CaK2P4O12 (I-4, Z = 2) | lab-measured | unit-cell volume 537 Å³
TbSi2Ni10 (P4/nmm, 26 atoms per cell, diffraction) | lab-measured | unit-cell volume 314 Å³
Zr2TlC (Cr2AlC type (H-phase), P63/mmc, Z = 2) | lab-measured | unit-cell volume 145 Å³
W6Co7 (W6Fe7 type (D8_5), R-3m, hexagonal axes, Z = 3, W-rich limit of homogeneity range, X-ray diffraction) | lab-measured | unit-cell volume 505 Å³
MnFe2O4 (Fd-3m, 56 atoms per cell) | lab-measured | unit-cell volume 614 Å³
Nb5As4Pd4 (I4/m, 26 atoms per cell, diffraction) | lab-measured | unit-cell volume 413 Å³
BaEr2CoO5 (Immm, 18 atoms per cell, diffraction) | lab-measured | unit-cell volume 246 Å³
Mg12Ce (Mg12Ce(I), Mn12Th type, I4/mmm, 26 atoms per cell, X-ray diffraction) | lab-measured | unit-cell volume 636 Å³
LaCo2 (Fd-3m, 24 atoms per cell) | lab-measured | unit-cell volume 413 Å³
C10H5ClO3 (P-1, 38 atoms per cell, 100 K, diffraction) | lab-measured | unit-cell volume 416 Å³
MnAs (NiAs type, P63/mmc, 4 atoms per cell) | lab-measured | unit-cell volume 68 Å³
ThPb (I41/amd, 8 atoms per cell, diffraction) | lab-measured | unit-cell volume 233 Å³
Zr5Sb3Si (Mn5Si3 type, Si-filled, P63/mcm, Z = 2) | lab-measured | unit-cell volume 368 Å³
Rb (bcc, Im-3m, 2 atoms per cell) | lab-measured | unit-cell volume 178 Å³
ErAgSb2 (P4/nmm, Z = 2, polycrystal, quoted from Sologub et al.) | lab-measured | unit-cell volume 188 Å³
Na5Co2S4Br (I4mm, Z = 2, single crystal, 293 K, single-crystal X-ray diffraction) | lab-measured | unit-cell volume 523 Å³
MnGa2Co (Fm-3m, 16 atoms per cell, 300 K, neutron powder diffraction) | lab-measured | unit-cell volume 198 Å³
K2H2C3O5 (P21/c, Z = 4, 295 K, diffraction) | lab-measured | unit-cell volume 630 Å³
Ni3Ge (Pm-3m, Z = 1, polycrystal, powder X-ray diffraction) | lab-measured | unit-cell volume 46 Å³
GeAs2 (Pbam, Z = 8) | lab-measured | unit-cell volume 559 Å³
Sr3Sc2O5Cl2 (I4/mmm, 24 atoms per cell, neutron powder diffraction) | lab-measured | unit-cell volume 398 Å³